Simulation summary

compound; symmetry; case; functional; electronic specific-heat coefficient γ [mJ/(mol K²)]; experiment
TiPtAu; I4mm; -; PBEsol+DMFT; 3.669; -
Ta₂Nb; -; thin (101̄0)-oriented layer, ≈12-Å-thick layer, film plane {211} in the underlying cubic frame, outermost Ta exchanged for V; PBEsol+DMFT; 26.115; -
YFeAl4; Pmma; -; PBEsol+DMFT; 8.280; -
NiSi2P3; Imm2; -; PBEsol+DMFT; 3.864; -
Hf₃RhFe₂Al₃; P6̄2m; -; PBEsol+DMFT; 23.328; -
ε-FeSi-type NiSi; -; -; PBEsol+DMFT; 1.350; NiSi (Pnma): Sommerfeld coefficient = 1.73 mJ/(mol K²)
Pd₃In; Pm3̄m; -1% [001] uniaxial strain; PBEsol+DMFT; 4.900; -
BaSrCo₄P₈; P4/mmm; (001) plane strained biaxially by +1%; PBEsol+DMFT; 27.68; -
MnFe₃C₄; Pmm2; -; PBEsol+DMFT; 15.592; -
HfVNi₂Ge₄; P4mm; same cell size and shape as HfTiNi₂Ge₄; PBEsol+DMFT; 28.312; -
ZrTiVO; Immm; -; PBEsol+DMFT; 9.128; -
Co2NiAg; P21/m; -; PBEsol+DMFT; 112.92; -
1T-VSe₂; -; -; PBEsol+DMFT; 12.258; -
anti-CdI2-type Ti2O; P-3m1; -; PBEsol+DMFT; 2.946; -
RuPt₂; C2/m; -; PBEsol+DMFT; 11.457; -
Sc2RuIr; Fm-3m; on the lattice of Sc2RuCo; PBEsol+DMFT; 4.256; -
Co3Si; P63/mmc; +2% uniaxial strain along [0001]; PBEsol+DMFT; 20.080; -
Mo₆SnPt; Pm3̄; -; PBEsol+DMFT; 9.704; -
CuP2MoSe6; C2/m; -; PBEsol+DMFT; 18.25; -
half-Heusler TaCoSn; -; (110) surface plane, film thickness 4.2 Å; PBEsol+DMFT; 3.699; -
TiNi₂Cu; Pmmn; -; PBEsol+DMFT; 6.384; -
Dy₃PdIn₅; P6̄2m; -; PBEsol+DMFT; 7.884; -
TiCoNi₂Al₂; Cmmm; (010) surface plane, film thickness 18.6 Å; PBEsol+DMFT; 6.804; -
Sr₆RhSb₂; P6̄2m; (101̄0) surface plane, film thickness 7.5 Å; PBEsol+DMFT; 14.184; -